When intermetallic Mo4Cr (P-1, No. 2) is calculated with PBEsol+DMFT, the electronic heat capacity coefficient γ is 8.925 mJ/(mol K²).

When CoNi3Se4 (P-43m) (-1.5% biaxial strain in the (110) plane) is calculated with PBEsol+DMFT, the electronic heat capacity coefficient γ is 31.688 mJ/(mol K²).

When a (110)-oriented surface of Ni3Se4Te2 (C2/m, No. 12) (3.6 Å film) is calculated with PBEsol+DMFT, the electronic heat capacity coefficient γ is 29.610 mJ/(mol K²).

We ran PBEsol+DMFT on intermetallic TiAgZn2 (Fm-3m, No. 225) (on the lattice of ZrAgZn2) and found that its electronic heat capacity coefficient γ is 9.952 mJ/(mol K²).

When chromium boride (CrB2) (R-3m, No. 166) is calculated with PBEsol+DMFT, the electronic heat capacity coefficient γ is 3.528 mJ/(mol K²). Experimentally, CrB2 (P6/mmm) has a Sommerfeld coefficient of 12.99 mJ/(mol K²) (at a low temperature, from the heat capacity, on a single crystal).

We ran PBEsol+DMFT on iron aluminum silicide (Fe3Al2Si) (P-3m1, No. 164) (+2% biaxial strain in the (0001) plane, other dimensions held) and found that its electronic heat capacity coefficient γ is 23.358 mJ/(mol K²).

We ran PBEsol+DMFT on intermetallic RuCu4Au4 (I4/mmm, No. 139) and found that its electronic heat capacity coefficient γ is 24.948 mJ/(mol K²).

When intermetallic RuRh3 (P63/mmc, No. 194) is calculated with PBEsol+DMFT, the electronic heat capacity coefficient γ is 17.748 mJ/(mol K²). In the lab, Rh0.75Ru0.25 (alloy, Fm-3m) shows a Sommerfeld coefficient of 4.385 mJ/(mol K²) (low-temperature specific heat).

When intermetallic Nb2Fe (P-3m1, No. 164) (at 2.5 GPa) is calculated with PBEsol+DMFT, the electronic heat capacity coefficient γ is 6.480 mJ/(mol K²).

When FeNi2Te4 (C2/m) (-0.5% biaxial strain in the (100) plane) is calculated with PBEsol+DMFT, the electronic heat capacity coefficient γ is 18.991 mJ/(mol K²).

We ran PBEsol+DMFT on intermetallic TiCo2Ni (I-4m2, No. 119) and found that its electronic heat capacity coefficient γ is 41.04 mJ/(mol K²).

When BaIrRhO6 (P312) (-1% uniaxial strain along [0001]) is calculated with PBEsol+DMFT, the electronic heat capacity coefficient γ is 8.172 mJ/(mol K²).